Computed values

With r²SCAN shifted to the HSE06 gap+SOC, we obtain for triclinic PbMgGe2Cl8 (P-1) an E_onset (direct absorption, α = 1/μm) of 3.88 eV, a computed blueshift of the absorption onset from the bandgap of 0.15 eV, an E_onset (direct absorption, α = 10/μm) of 4.02 eV, a linear absorption coefficient (direct transitions, 589 nm) of 0.00 per μm and a maximum theoretical PV efficiency for a 0.5-micrometer-thick absorber (direct absorption only) of 0.1 %.
With GGA-PBEsol, we obtain for rhombohedral ordered Hg0.4Zn0.6Se0.8Te0.2 (R3m) a lowest zone-center optical phonon frequency (negative if imaginary) of 19.18 1/cm.
Calculations on F on O's site in Sr2ZnPdO5 (Cmc21) (site 4a at 0 0.36 0.68, in equilibrium with the phases into which the crystal would decompose) with r²SCAN with HSE06 band edges yield an E_form at the VBM (q = +1) of -0.29 eV and an E_form at the VBM (q = 0) of 1.03 eV.
With r²SCAN with HSE06 band edges, we obtain for Al incorporated on the Hf sublattice (Al_Hf) in cubic Hf3GeO8 (P-43m) a PL band width W(300 K) for electron capture by the 0 state of 0.76 eV.
With HSE, we obtain for Ga on Zr's site next to interstitial F in monoclinic ZrO2 (P21/c) a metastable (0/1−) thermodynamic transition level above the valence band edge of 2.36 eV, a metastable (0/1−) thermodynamic transition level below the conduction band edge of 2.85 eV, a metastable (1−/2−) thermodynamic transition level above the valence band edge of 1.77 eV and a metastable (1−/2−) thermodynamic transition level below the conduction band edge of 3.43 eV.
Calculations on tetragonal LaPdSb2 (P4/nmm) with PBEsol+SOC yield a temperature coefficient of resistance (TCR) at room temperature of 0.34 % per K, a ρ(77 K) of 24 μΩ-cm, a ρ_wire (8 nm, 300 K, best of three axes) of 100 μΩ-cm, a current-weighted average electron MFP ⟨ℓ⟩ at room temperature of 2.4 nm, a Drude relaxation time at room temperature of 3.7 fs and an electronic contribution to the thermal conductivity at room temperature (Wiedemann–Franz law) of 6.9 W/m·K.
With LDA (VWN), we obtain for hexagonal SrZn5 (P6/mmm) a computed electronic band gap of 0.00 eV.
With r²SCAN, we obtain for hexagonal Sc2Co3Al (P63/mmc) an intraband plasma frequency of 2.89 eV, a vF,rms of 2.58 ×10⁵ m/s, a ρ0λ product of 18.6 ×10⁻¹⁶ Ω m², a lowest free-carrier plasma energy of 2.46 eV, a maximum plasma energy ħω_p of 3.59 eV and a resistivity–mean free path product along the best axis of 15.3 ×10⁻¹⁶ Ω m².
With r²SCAN+U, we obtain for α-Li3CrF6 a rigidity modulus of 34.2 GPa, an elastic modulus (E) of 86.9 GPa, a Poisson ratio of 0.27, a mass density of 3.14 g/cm3, a bulk modulus B of 61.9 GPa and a universal anisotropy index A^U of 0.20.
With r²SCAN, we obtain for tetragonal Fe2Pd9In (P4/mmm) a minimum iron–palladium bond distance d_min of 2.69 Å, a NN Pd–Pd separation of 2.72 Å and a minimum palladium–indium bond distance d_min of 2.77 Å.
Calculations on 2H beta-gallium selenide (ε_[1-100] = -1.5%, uniaxial) with r²SCAN+D3(BJ) yield a V/N of 24.4 A^3/atom. Experiment gives unstrained GaSe (P63/mmc) a volume of 24.24 Å³/atom (diffraction).
With r²SCAN+rVV10, we obtain for orthorhombic Bi(HSeO3)(SeO3) (Cmc21) a Bi 6s orbital occupancy per atom of 1.8, a DOS-weighted average of E − E_VBM over occupied Bi 6s states of -7.89 eV, a Bi 6p orbital occupancy per atom of 1.3, a DOS-weighted average of E − E_VBM over occupied Bi 6p states of -3.69 eV, a H 1s orbital occupancy per atom of 0.3 and a DOS-weighted average of E − E_VBM over occupied H 1s states of -6.63 eV.
Calculations on P incorporated on the As sublattice (P_As) in tetragonal Cu2AsO4 (I41/amd) (substitution level 1/4) with PET-OMat-S (machine-learned potential) (remark: doubtful: it relaxed to a cell whose proportions differ from the given one's by over 8%) yield a substitutional energy of -3.46 eV.
With r²SCAN+rVV10, we obtain for monoclinic TlAgGeBr4 (P21/m) a computed lowest direct bandgap of 2.75 eV and a computed electronic band gap Eg with SOC included of 2.54 eV.
With r²SCAN, we obtain for orthorhombic La3Pd2In9 (Immm) a Pd-site Vzz of 0.75 ×10²¹ V/m², an asymmetry parameter of the electric field gradient at Pd of 0.59, a Pd quadrupolar coupling magnitude of 12.0 MHz and a highest Pd NQR frequency of 3.38 MHz.
Calculations on orthorhombic Ni5Si2 (Cccm) with r²SCAN yield an intraband plasma frequency of 2.99 eV, a vF,rms of 2.70 ×10⁵ m/s, a ρ0λ product of 16.2 ×10⁻¹⁶ Ω m², a lowest free-carrier plasma energy of 2.34 eV, a maximum plasma energy ħω_p of 3.32 eV and a resistivity–mean free path product along the best axis of 13.1 ×10⁻¹⁶ Ω m².
With r²SCAN, we obtain for monoclinic Zr2V4Zn3N3 (C2/c) a single-crystal elastic constant C46 of -1.7 GPa.
Calculations on trigonal ordered Mg0.25Cd0.25Zn0.5Se (P3m1) with WC yield a computed direct gap Eg,dir of 0.855 eV.
With MACE-MPA-0 (machine-learned potential), we obtain for cubic ZrFe2Ga (Fm-3m) (constrained to the TiFe2Ga lattice) a lowest zone-center optical phonon frequency (negative if imaginary) of 242.6 1/cm.
With HSE06+SOC, we obtain for holes in triclinic C10H12CdN4O4 (P-1) (remark: The holes are so heavy that they may hop rather than move in bands, which the calculation assumes) a 600 K Seebeck coefficient when doped to 1e+18 carriers per cubic centimeter of 752 μV/K, a 600 K Seebeck coefficient when doped to 1e+19 carriers per cubic centimeter of 554 μV/K, a 600 K Seebeck coefficient when doped to 1e+20 carriers per cubic centimeter of 354 μV/K and a 600 K Seebeck coefficient when doped to 1e+21 carriers per cubic centimeter of 143 μV/K.
Calculations on Ga2B2N3As (P3m1) (at 2 GPa) with r²SCAN+rVV10 yield a computed electronic band gap of 0.00 eV.
Calculations on monoclinic InAlO3 (C2/m) with BEEF-vdW yield an orientationally averaged effective hole mass (harmonic average) of 2.638 m0.
Calculations on NaAlH3BP2O10 (C2/c) with r²SCAN yield a rigidity modulus of 55.1 GPa, an elastic modulus (E) of 133 GPa, a Poisson ratio of 0.20, a mass density of 2.85 g/cm3, a bulk modulus B of 71.5 GPa and a universal anisotropy index A^U of 0.73.
With r²SCAN, we obtain for orthorhombic MgRh4Ga3 (Pmmm) a R(450 nm) of 50 %, a R(550 nm) of 49 %, a R(633 nm) of 50 % and a R(650 nm) of 50 %.